## F5RbTl4 (I4/m)
PBE0 results
calculated min. direct gap: 4.58 eV
ρ: 7.29 g/cc
E_compound − E_competing phases: 48 meV/atom

## F7Fe4HO (P1)
r²SCAN+U results
average volume per atom: 10.6 Å³/atom

## rock-salt BaS (Fm-3m), -0.5% biaxial strain in the (001) plane
PBE+D3 results
average volume per atom: 32.6 Å³/atom
expt.: unstrained BaS (Fm-3m): volume 32.58 Å³/atom (diffraction)

## B4ScW3 (Pmm2)
r2SCAN meta-GGA results
bulk modulus B0: 276 GPa

## monoclinic Li2O4S
r²SCAN, of the electrons alone, at long wavelengths results
double refraction: 0.008
real part of the refractive index: 1.488
expt.: size of the birefringence 0.01 (at 589 nm), refractive index 1.465 (monoclinic, at 589 nm, 298 K)

## BiF6Kr2Sc (Fm-3m)
r2SCAN meta-GGA results
static dielectric constant ε0: 16.7

## GeO2 (I41/amd)
HSE06 hybrid DFT results
calculated Eg: 4.26 eV
expt.: GeO2 (amorphous): optical gap 5.6 eV (absorption edge, fused glass)

## H6K2LiSc (Fm-3m)
DFT (PBE) results
ρ: 1.59 g/cc
E_compound − E_competing phases: 81 meV/atom
E_coh: 2.40 eV/atom

## Co5Nb4Sb5 (I-4)
DFT (PBE) results
average volume per atom: 18.5 Å³/atom

## GePt5Si (P4/mmm)
r2SCAN meta-GGA results
formation energy: -0.46 eV/atom

## LiO6V3 (C2)
r2SCAN meta-GGA results
maximum local moment m_max: 1.05 Bohr magnetons
net magnetization: 0.49 T
absolute value of the spin polarization at EF: 100 %
energy of the lowest non-ferromagnetic order relative to the ferromagnetic state: 23.8 meV per magnetic atom

## F6KP (R-3m)
DFT (PBE) results
ρ: 2.61 g/cc
E_compound − E_competing phases: -159 meV/atom
E_coh: 4.19 eV/atom
expt.: F6KP (phase not stated): density 2.55 g/cm³ (298 K)

## LaNi4Pt (Cmmm)
r2SCAN meta-GGA results
ρ: 10.58 g/cc
E_compound − E_competing phases: -22 meV/atom
E_coh: 5.15 eV/atom
DOS at the Fermi level: 0.68 per eV per atom

## FeMnTa (Imma), double counting: fixed, kelvin: 600
PBEsol+DMFT at 600 K with a fixed double counting, paramagnetic results
band gap of the paramagnetic state from DMFT: 0.0 eV
mass renormalisation factor within DMFT: 1.8
DMFT Sommerfeld coefficient per mole of formula units: 17.7 mJ/(mol K²)
max. long-lived local moment mz (DMFT, PM phase): 0.9 Bohr magnetons
maximum root-mean-square z component of the instantaneous local moment in DMFT: 2.24 Bohr magnetons

## IrLiS2 (P3m1)
r²SCAN+rVV10 results
ρ: 6.42 g/cc
E_compound − E_competing phases: 88 meV/atom
E_coh: 4.64 eV/atom

## TaWVRu (F-43m)
r2SCAN meta-GGA results
calculated Eg: 0.00 eV